Calculated properties

compound & space group & case & method & remark & calculated band gap [eV] & measured \\
\hline
monoclinic V$_{2}$Te$_{3}$ & No. 11 & - & HSE06 & - & 0.00 & - \\
trigonal Ac$_{2}$TeS$_{2}$ & No. 164 & - & HSE06 & - & 3.09 & - \\
tetragonal Mg$_{2}$CrPd$_{9}$ & No. 123 & - & r2SCAN & - & 0.00 & - \\
monoclinic KTb(CO$_{3}$)$_{2}$ & No. 15 & - & HSE06 & 4f levels left out & 6.20 & - \\
monoclinic Mg$_{4}$AuCu$_{2}$Al & No. 12 & +1.5% shear strain between [100] and [010] & HSE06 & - & 0.00 & - \\
tetragonal TaNb$_{4}$Cu$_{4}$Si$_{4}$ & No. 87 & - & r2SCAN & - & 0.00 & - \\
Ag3CrCl2F6 & C2/m & - & HSE06 & - & 0.00 & - \\
Cu5O4(PO4)2 & P-1 & - & r2SCAN & - & 0.45 & - \\
orthorhombic NiZrSnS$_{3}$ & No. 63 & - & HSE06 & - & 0.31 & - \\
Tl2Hg3S4 & C2/c & - & PBE & it relaxed far from the starting structure & 1.67 & optical gap = 2.05 eV (at an unstated temperature) \\
orthorhombic CoAuSnSe$_{3}$ & No. 63 & - & HSE06 & - & 0.00 & - \\
CsLaCuO3 & C2/m & - & HSE06 & - & 3.04 & - \\